First-principles data

* CuTiSi (Pnma): r2SCAN zero point swelling 0.58 % of volume, volume at 300 K 13.74 Å³/atom, density at 300 K 5.62 g/cm³, static bulk modulus 160 GPa, bulk modulus at 0 K 157 GPa, bulk modulus at 300 K 153 GPa
* V₃S₄ (C2/m): r2SCAN zero point swelling 0.67 % of volume, volume at 300 K 16.81 Å³/atom, density at 300 K 3.97 g/cm³, static bulk modulus 82 GPa, bulk modulus at 0 K 81 GPa, bulk modulus at 300 K 79 GPa [experiment: volume = 15.62 Å³/atom (diffraction)]